First-principles data

1. Sr3Mg2Sn9 (space group Immm): DFT-r2SCAN absorption of a small sphere in water (400 to 700 nm) 12 μm²/μm³, absorption of a small sphere in water (700 to 1350 nm) 4.1 μm²/μm³
2. C11H7NO2 (space group P-1): r2SCAN+rVV10 field gradient Vzz (N) -8.10 ×10²¹ V/m², field gradient's asymmetry (N) 0.19, quadrupole coupling size (N) 4.01 MHz, highest NQR line (N) 3.19 MHz
3. C9H10BF3N3P (space group P21): r2SCAN+rVV10 energy above hull 285 meV/atom, cohesive energy 4.85 eV/atom, density 1.58 g/cm³
4. MnK₃Cs₃Br₈ (space group R3̄m): r2SCAN+U+rVV10 mean spins with what they induce (Mn) 5 μB
5. Pd₃SrAs (space group P4/nmm): DFT-r2SCAN reflectance (450 nm) 44 %, reflectance (550 nm) 50 %, reflectance (633 nm) 49 %, reflectance (650 nm) 48 %
6. In₂GeTe₄ (space group P6₃/mmc): r2SCAN+rVV10 density 6.39 g/cm³, energy above competing phases 119 meV/atom, cohesive energy 2.97 eV/atom, states at Fermi level 0.31 per eV per atom
7. BaGeTeO₆ (space group P6̄c2), Ge-site Al (Al_Ge): r2SCAN with HSE06 band edges (remark: further charges may be stable) transition level above valence band (0/-1) 1.82 eV, transition level below conduction band (0/-1) 3.12 eV
8. TaTl₂RbTe₄ (space group I222): r2SCAN+rVV10 volume 40 Å³ per atom
9. Sc₃K₃Se₂STe₃ (space group Cm): DFT-PBEsol lowest optical phonon at the zone centre (negative if imaginary) 79.97 cm⁻¹, mean electronic relative permittivity 7.990, long-wavelength refractive index (mean over directions) 2.827
10. V₂MgO₄ (space group P1): DFT-HSE06 sizes of the largest moments within atomic spheres (V) 1.54 μB; vs measured: V2MgO4 (tetragonally distorted spinel, I-4m2): ordered moment 0.47 μB (for V, neutron diffraction)
11. Ni₂CuAsO₆ (space group R3): r2SCAN+U and HSE06 strongest infrared line 494 cm-1, strongest infrared line's intensity 2058 km/mol, total infrared intensity 8126 km/mol, highest polar longitudinal frequency 699 cm-1
12. InZn₂Pd₄Ti (space group P4/mmm): DFT-r2SCAN permittivity at 633 nm (ε1) 3.6, permittivity at 633 nm (ε2) 23
13. InPd₆Ti (space group P4/mmm), neutral In-on-Ti antisite (In_Ti), supercell size: 32 atoms, reference: pure elements: rMS-RPBEl (remark: doubtful: it includes the strain energy of another functional's geometry) formation energy 1.4 eV
14. Ga₄Zn₃Ag₄ (space group Pmmm): DFT-r2SCAN electrons per atom (filled shells, Ga 4p) 2.3, band centre from the Fermi level (filled shells, Ga 4p) -3.84 eV
15. Co₂CeSi₂ (space group I4/mmm): DFT-r2SCAN resistivity times mean free path along worst axis 15.1 ×10⁻¹⁶ Ω m², spin polarisation of current 76 %
16. Rh₂MnTa (space group I4/mmm): r2SCAN + spin-orbit coupling magnetic anisotropy constant -0.22 MJ/m³, magnetic anisotropy energy -0.082 meV per magnetic atom
17. vanadium(III) phosphate (space group Pnma): r2SCAN+U energy above hull 7 meV/atom, density 3.67 g/cm³
18. Ga₃Mg (space group Pm3̄m): DFT-r2SCAN shear modulus 16.7 GPa, Young's modulus 45.9 GPa, Poisson ratio 0.37, density 5.45 g/cm³, hydrostatic bulk modulus 58.4 GPa, universal anisotropy index 0.10
19. Sn₂BaTe₄ (space group I422): r2SCAN+rVV10 resistivity times mean free path along worst axis 70.9 ×10⁻¹⁶ Ω m²
20. Cu₂SrO₂ (space group I4₁/amd): DFT-r2SCAN band edge's slope at 300 K (valence edge at a fixed lattice) 0.17 meV/K, band edge's zero point shift (valence edge at a fixed lattice) 79 meV, band edge's shift at 300 K (valence edge at a fixed lattice) 108 meV
21. TiLi₂Cs₂O₄ (space group P1̄): DFT-r2SCAN field gradient Vzz (Ti) 4.10 ×10²¹ V/m², field gradient's asymmetry (Ti) 0.54, quadrupole coupling size (Ti) 24.5 MHz, highest NQR line (Ti) 5.09 MHz
22. InMg₂Ba₆ (space group Fmmm), neutral vacancy on the Ba sublattice (V_Ba) (next to 9 Ba, 2 In and 2 Mg), supercell size: 27 atoms, reference: pure elements: DFT-PBEsol formation energy 1.6 eV
23. fergusonite-type europium orthotantalate: DFT-r2SCAN mean Bader basin volume (Eu) 14.3 Å³, mean Bader basin volume (Ta) 9.6 Å³, mean Bader basin volume (O) 13.1 Å³
24. Ir₃Mn (space group Pmmn): DFT-r2SCAN calculated band gap with spin-orbit coupling 0.00 eV
25. glassy germanium-tellurium-selenium-sulfur (20 at.% Ge, 30 at.% Te, 25 at.% Se and 25 at.% S): r2SCAN+rVV10 (remark: a learned potential made the glass; this method failed its lab check; its conductivities tend to be low) Allen-Feldman thermal conductivity (600 K) 0.133 W/(m K)
26. rhombohedral yttrium oxyfluoride (space group R3̄m), Ru interstitial defect (Ruᵢ), in the growth environment that most promotes this defect: r2SCAN with HSE06 band edges formation energy with Fermi level at valence band top (charge -2) 18.74 eV
27. ZnRbAs (space group P6̄m2): DFT-PBEsol bulk modulus 34 GPa
28. Sn₂TiO₄ (space group P4₂/mbc): r2SCAN with HSE06 band edges (remark: only lower bounds) n type limit below conduction band 0.31 eV
29. VPd3Au2 (space group Cmmm), on the lattice of TiPd3Au2: SevenNet-l3i5 (machine-learned potential) lowest optical phonon at the zone centre (negative if imaginary) 61.98 cm⁻¹
30. ordered Ca₃BiAs₀.₅P₀.₅ (space group P2₁/c), As-site C (C_As): r2SCAN+rVV10 with HSE06 band edges zero phonon line (electron capture at charge 0) 0.74 eV, relaxation energy (electron capture at charge 0) 0.31 eV, mean phonon energy (electron capture at charge 0) 24 meV, lower bound on the Huang Rhys factor (electron capture at charge 0) 12.9, classical barrier to nonradiative capture (electron capture at charge 0) 0.14 eV, emission peak if radiative (electron capture at charge 0) 0.42 eV
31. Mn₂MgS₄ (space group Imma): r2SCAN shifted to the HSE06 gap calculated onset above band gap 0.42 eV, onset of direct absorption at 10 per μm 1.58 eV, direct absorption at 589 nm 8.2 per μm, efficiency of an ideal solar cell 0.5 μm thick by direct absorption 16.8 %
32. MgC2 (space group P42/mnm), Ta substituting for Mg, 1 in 16: DFT-r2SCAN (remark: doubtful: the result may have an error that comes from the set-up or the analysis) largest spin moment on one atom 0.392 μB